Simulation summary

With r²SCAN, we obtain for MgGaSn in I4mm an interband part of Im ε(ω) at a photon energy of 3 eV of 8.0 and an interband part of Im ε(ω) at a photon energy of 5 eV of 1.6.
With r²SCAN, we obtain for Gd(SO4)Cl in P2_1/c, No. 14 a constant-volume specific heat (Cv, 298 K) of 0.426 J/(g K).
Calculations on Pm-3m MgAg(110) on P21/c CaTiSiO5(100) with r2SCAN+rVV10 yield a minimum interfacial distance of 1.96 Å and a dipole potential step across the interface of 0.27 eV.
Calculations on rutile-type WO2 with optB88-vdW yield an average DOS within approximately ±0.2 eV of the Fermi level of 0.320 states/eV per atom.
With r²SCAN, we obtain for U2ZrS5 in Pnma, No. 62 (at T = 600 K) a lattice thermal conductivity of 1.2 W/mK, an isotope-pure lattice thermal conductivity (LTC) of 1.2 W/mK, a phonon thermal conductivity κph in grains of size 100 nm of 0.96 W/mK, a phonon thermal diffusivity Dph of 0.62 mm²/s, an isochoric heat capacity Cv of 1.91 MJ/(m³ K) and a heat-capacity-weighted mean anharmonic linewidth relative to frequency (%) of 4.2.
Calculations on Pd5Se4 in P2_1/c, No. 14 with PET-OMAD-S (machine-learned potential) yield a softest optical mode frequency at q = 0 (negative if unstable) of 44.96 cm⁻¹.
Calculations on a chemically disordered alloy of LaCuxGa1−xO3 (x = 0.625) in R-3c, No. 167 with r²SCAN yield a mean abs. μ_spin in Cu spheres of 0.81 μ_B and a mean abs. μ_spin in O spheres of 0.05 μ_B.
With r²SCAN, we obtain for Fe4Ni5 in Immm, No. 71 an EFG Vzz (Fe) of 0.91 ×10²¹ V/m² and an EFG asymmetry parameter η at the Fe site of 0.51.
With r²SCAN, we obtain for Ba2CaBiO6 in R-3, No. 148 a 5p orbital population per Ba atom (occupied states) of 5.9, an occupied Ba 5p band centre relative to EF of -10.44 eV, a 6s orbital population per Bi atom (occupied states) of 0.9, an occupied Bi 6s band centre relative to EF of -7.91 eV, a 6p orbital population per Bi atom (occupied states) of 1.1 and an occupied Bi 6p band centre relative to EF of -3.32 eV.
Calculations on BaRuCl6 in C2/c, No. 15 (at T = 300 K) with r2SCAN+rVV10 yield a median phonon MFP for thermal transport of 22 nm, a median group speed of heat-conducting phonon modes of 1.8 km/s and a median phonon scattering time for heat-carrying modes of 12 ps.
With r²SCAN, we obtain for NiIr2 in Immm, No. 71 a Ni 3d projected DOS at the Fermi level (states/eV per Ni atom) of 0.95 and an Ir 5d projected DOS at the Fermi level (states/eV per Ir atom) of 0.98.
With GGA-PBEsol, we obtain for the (010) surface of In4AlAs3Sb2 in Cm, No. 8 (thickness t = 8.7 Å) a surface energy σ of 0.50 J/m².
Calculations on InTiNbO6 in P-31c, No. 163 with HSE yield an optical dielectric constant of 4.88, an index of refraction of 2.21, a birefringence magnitude of 0.286, an optical reflectivity at photon energies below Eg of 0.142 and an electronic polarizability αe of 14.1 Å³ per formula unit.
Calculations on Ti3Sb in I4/mcm with r²SCAN (remark: metallic, and in good metals electrons carry most of the heat) yield a bulk-to-shear modulus ratio of 1.85, a P-wave velocity VP of 5.68 km/s, a transverse speed of sound of 3.18 km/s, a vm of 3.54 km/s, a TD of 401 K and a minimum lattice thermal conductivity of 0.97 W/mK. In the lab, Ti3Sb (Pm-3n) shows a Debye temperature of 251 K (polycrystal, calorimetric, T³ term of the low-temperature heat capacity).
With HSEsol, we obtain for 1T-ZrS2 a static dielectric constant of 27.5. As measured, it has a static permittivity of 34.5 (CdI2 type, in the basal plane, 298 K, infrared reflectance).
With r²SCAN, we obtain for Cs3AmSb2O6 in P-3m1 an average Bader volume of Cs of 34.6 Å3, an average Bader volume of Am of 18.0 Å3, an average Bader volume of Sb of 28.5 Å3 and an average Bader volume of O of 16.3 Å3.
Calculations on a (101) film of RbIF (about 8 Å thick (on the ordered crystal's own axes), with Cs for the outermost Rb) with HISS yield a calculated E_gap of 3.18 eV.
With r2SCAN+rVV10, we obtain for La8As3Se5 in R-3m, No. 166 a σ_abs/V for a small spherical nanoparticle in water at λ = 400–700 nm of 10 μm²/μm³ and a σ_abs/V for a small spherical nanoparticle in water at λ = 700–1350 nm of 27 μm²/μm³.
Calculations on jacobsite (MnFe2O4) with PBE0 yield a calculated E_gap of 2.37 eV. In experiments on MnFe2O4 (Fd-3m), the optical gap is 1.5 eV (nanostructure, 6 nm, diffuse reflectance).
With r²SCAN, we obtain for Pb3ZnS4 in Amm2, No. 38 (remark: doubtful) an average ε∞ of 10.89 and a direction-averaged n(0) of 3.300.
With r2SCAN+rVV10, we obtain for Y8As3PSe3 in R-3m, No. 166 an Y 4d projected DOS at the Fermi level (states/eV per Y atom) of 0.73, an As 4s projected DOS at the Fermi level (states/eV per As atom) of 0.003, an As 4p projected DOS at the Fermi level (states/eV per As atom) of 0.093, a P 3p projected DOS at the Fermi level (states/eV per P atom) of 0.041 and a Se 4p projected DOS at the Fermi level (states/eV per Se atom) of 0.081.
Calculations on BaMg2AgZn in I4mm, No. 107 with r2SCAN+SOC yield a formation energy per atom of -0.18 eV per atom.
With r2SCAN+rVV10, we obtain for Cmc21 Bi2SiO5(100) on I41/amd In2S3(001) an ideal work of separation of 0.69 J/m², a minimum interfacial distance of 2.17 Å and a dipole potential step across the interface of -1.04 eV.
With MACE-MPA-0 (machine-learned potential), we obtain for Sn substituting for P in GaBPSb in P3m1 (1 in 9) a ΔE_sub of 1.57 eV.